DFT results

| Crystal | Space group | experiment | Theory | Remark | Calculated band gap [eV] |
|---|---|---|---|---|---|
| ScHfRu2 | P4/mmm | - | r²SCAN | - | 0.00 |
| Mg2ZrAu4Ge | P4/mmm | - | GGA-PBEsol | - | 0.00 |
| PbBiO2Cl | Cmcm | optical gap 2.45 eV (at an unstated temperature, by diffuse reflectance, on a powder) | r2SCAN0 | - | 4.15 |
| tetragonal Mo₃W₄ | I4/mmm | - | LDA (VWN) | - | 0.00 |
| vacancy-ordered double perovskite Cs₂HfI₆ | - | - | HSE | - | 3.03 |
| orthorhombic FeGeH₂Pu | Cmcm | - | r²SCAN | - | 0.00 |
| orthorhombic Ag₃Al₄Co₂In | Amm2 | - | GGA-PBEsol | - | 0.00 |
| TiMoCo6 | I4/mmm | - | GAM | - | 0.00 |
| MgLaPd2 | R-3m | - | HSE | - | 0.00 |
| cubic VW | Pm-3m | - | r²SCAN | - | 0.00 |
| monoclinic Al₇As₆GaP₂ | Pm | - | HSE | - | 2.09 |
| monoclinic As₂ClO₁₀Pr₅ | C2/m | - | HSE | 4f levels left out | 4.45 |
| BaAu3In | Cmcm | - | HSE | - | 0.00 |
| orthorhombic AlCa₂GaO₅ | Cmc2₁ | - | HSE | - | 5.23 |
| orthorhombic MgMn₂Sc₆ | Immm | - | r²SCAN | - | 0.00 |
| IO2F | P212121 | - | HSE | - | 4.27 |